SrLaMgTaO<sub>6</sub> (#4)
functional: a hybrid's calculation of manganese's light (HSE06 ΔSCF on r²SCAN+U's structure, scaled to measurement)
photon energy of Mn(II) emission: 1.52 eV

Sr<sub>2</sub>MgPt<sub>2</sub>Sn<sub>3</sub> (#8)
functional: r²SCAN
ρλ product along the least favorable axis: 39.2 ×10⁻¹⁶ Ω m²

CrIr<sub>3</sub>Rh<sub>2</sub> (#38)
functional: r²SCAN
remark: doubtful
density ρ: 16.94 g/cm^3

AuNbS2 (P63/mmc)
functional: r²SCAN
free-carrier plasma frequency: 0.47 eV
root-mean-square Fermi velocity: 2.18 ×10⁵ m/s
resistivity–mean free path product (ρλ): 533 ×10⁻¹⁶ Ω m²
minimum plasma energy ħω_p: 0.47 eV
maximum plasma frequency: 0.48 eV
ρ<sub>0λ</sub> along the best axis: 482 ×10⁻¹⁶ Ω m²